## monoclinic NaHSO4·H2O (Cc)
HSE06 hybrid DFT results
calculated Eg: 7.5 eV

## eveite (Mn2(AsO4)(OH))
r2SCAN+U results
energy above the convex hull: 0.0 meV atom⁻¹
density: 3.74 g/cc
experimental value: density 3.73 g/cm³ (eveite, X-ray density)

## monoclinic RuSi15B8P8 (C2), (110) surface
r2SCAN meta-GGA results
remark: may be polar
γ_surf: 1.7 J/m²

## cubic TaMn (Pm-3m), (210) surface, no spin
r2SCAN meta-GGA results
γ_surf: 3.7 J/m²

## GdFeO3 (Pnma)
HSEsol results
calculated smallest direct gap: 3.53 eV
experimental value: band gap 2.18 eV (powder, UV-vis diffuse reflectance)

## sellaite (MgF2), at 600 K
r2SCAN meta-GGA results
heat-carrier mean free path (median): 5.8 nm
median group velocity vg of the heat carriers: 3.8 km s⁻¹
median relaxation time of heat-carrying phonons: 1.6 ps

## trigonal BaTiIrO6 (P312)
r2SCAN meta-GGA results
O 2p electron count per atom (filled states): 4.9
occupied O 2p band center relative to the valence band maximum: -2.92 eV

## rhombohedral Li4Y3SbS8 (R-3m)
r2SCAN+SOC results
valence-band spin splitting: 0.00 meV
spin-splitting parameter α of the valence band: 0.00 eV Å
spin-orbit-induced spin splitting in the conduction band: 0.00 meV
spin-splitting strength α in the conduction band: 0.00 eV Å

## hexagonal SrPdPt3B (P6/mmm)
r2SCAN meta-GGA results
unscreened Drude plasma frequency ħω_p: 3.94 eV
lowest unscreened intraband plasma energy over electric-field directions: 3.88 eV
LSPR quality factor −ε′/ε″ (λ = 633 nm): 0.10
total solar absorptance of an opaque surface: 40 %
visible transmittance T_vis at a film thickness of 10 nm: 25 %
hyperbolic bandwidth: 0.00 eV

## tetragonal MoZnAl2 (I4/mmm)
r2SCAN meta-GGA results
unscreened Drude plasma frequency ħω_p: 2.05 eV
lowest plasmon excitation energy: 18.24 eV
total solar absorptance of an opaque surface: 54 %
visible transmittance T_vis at a film thickness of 10 nm: 17 %
hyperbolic bandwidth: 0.00 eV
interband ε2 averaged over 800–2500 nm: 6.9

## monoclinic AgAuCl4 (C2/c)
r2SCAN+rVV10 results
shear elastic modulus: 6.5 GPa
tensile modulus: 17.7 GPa
ν: 0.35
density: 5.15 g/cc
K: 19.4 GPa
AU: 2.5

## orthorhombic FeCuSi (Cmcm), at 4 GPa
HISS results
N(E) within ~0.4 eV of EF: 0.188 states/eV per atom
maximum local spin moment: 2.663 μB

## monoclinic ScHf2ZrN4 (P2/m), neutral vacancy on the Sc sublattice (VSc), 32-atom cell, from the pure elements
PET-MAD-S 1.6 (machine-learned potential) results
E_form: 3.2 eV

## tetragonal Nb4W (I4/m)
GGA-PBEsol results
lattice parameter along the a axis: 7.273 Å
cell parameter along the c axis: 3.227 Å
density: 10.81 g/cc
average distance from each atom to its closest neighbor: 2.783 Å
shortest Nb–X distance (X in the first shell): 2.783 Å
maximum first-shell bond length around niobium: 3.299 Å

## orthorhombic Cs2CdSn3Se8 (P2_12_12_1)
r2SCANh results
lattice parameter along the a axis: 8.042 Å
cell length b: 13.180 Å
cell parameter along the c axis: 18.718 Å
experimental value: a = 7.934, b = 12.734, c = 18.539 Å (293 K, diffraction, on the paper's own axes)

## Ag3TiTe4 (P-43m)
r2SCAN+rVV10 results
density: 5.72 g/cc
energy relative to competing phases: 82 meV atom⁻¹
cohesive energy per atom: 3.33 eV/atom
total DOS at the Fermi energy: 1.02 per eV per atom

## monoclinic Sc4MgO (C2/c)
r2SCAN meta-GGA results
resistivity × MFP, worst axis: 41.3 ×10⁻¹⁶ Ω m²
transport spin polarisation: -13 %

## monoclinic Sc2Se3 (C2/m)
r2SCAN with HSE06 band edges results
p-type Fermi-level pinning energy relative to the valence band maximum: 0.17 eV
n-type doping limit below the CBM: -0.62 eV

## N-melilite (Y2Si3O3N4)
r2SCAN+U, at the ground state's structure results
predicted Ce³⁺ 5d level position below the host CBM: 0.49 eV

## L10 TiRh
r2SCAN meta-GGA results
magnetization M: 0.0 Bohr magnetons per atom

## orthorhombic Ag5Au2Sn (Pbam)
r2SCAN meta-GGA results
Ag 4d electron count per atom (filled states): 9.9
normalized first moment of the occupied Ag 4d projected density of states about EF: -4.85 eV
Au 5d electron count per atom (filled states): 9.8
normalized first moment of the occupied Au 5d projected density of states about EF: -4.60 eV
Sn 5s electron count per atom (filled states): 1.7
normalized first moment of the occupied Sn 5s projected density of states about EF: -7.55 eV

## monoclinic TlSbF4 (C2), +2% biaxial strain in the (001) plane, other dimensions held
r2SCAN meta-GGA results
lowest Γ-point phonon frequency excluding acoustic modes (imaginary reported as negative): 39.07 cm-1

## GaN, complex formed by a P dopant on a N site and the Ga self-interstitial (P_N–Ga_i)
r2SCAN meta-GGA results
ε(3+/+) − Ev: 1.39 eV

## B2 MgAu, (110) surface, top layer MgAu, then MgAu
r2SCAN meta-GGA results
scalar surface stress ½ Tr f (positive if tensile): 1.5 N/m

## tetragonal Sc3TaRu4 (I4/mmm)
r2SCAN meta-GGA results
DOS at the Fermi level (SOC included): 0.43 per eV per atom
atomization energy per atom with SOC: 6.15 eV/atom

## tetragonal InAsO4 (I4_1/amd)
HSE06 hybrid DFT results
lattice parameter along the a axis: 6.849 Å
cell parameter along the c axis: 6.206 Å
density: 5.788 g/cc
average distance from each atom to its closest neighbor: 1.777 Å
minimum nearest-neighbour distance: 1.691 Å

## Yb2Si2O7 (C2/m)
r2SCAN meta-GGA results
magnetization M: 0.0 Bohr magnetons per atom

## hexagonal Y8ZnIn3 (P6_3mc)
r2SCAN meta-GGA results
minimum Y–Zn interatomic distance: 2.91 Å
minimum Y–In interatomic distance: 3.11 Å
distance between nearest yttrium atoms: 3.41 Å

## Mg4Au5Ga (P4/mmm)
r2SCAN meta-GGA results
principal component of the electric field gradient at the gallium site: -2.66 ×10²¹ V/m²
electric field gradient asymmetry η at the gallium nucleus: 0.00
Ga NQCC (absolute value): 11.0 MHz
highest pure quadrupole resonance frequency of gallium: 5.51 MHz

## trigonal Li3MoCl6 (P-31c)
r2SCAN+U results
Js: 0.17 T

## tetragonal MgZn3Te4 (I-42m)
QSGW results
calculated Eg: 3.2 eV
experimental value: MgZn3Te4 (alloy, F-43m): band gap 2.4 eV (UV-vis-NIR transmittance)

## monoclinic LuZnGaO4 (P2/m), (001) surface
r2SCAN meta-GGA results
surface ionization potential: 6.7 eV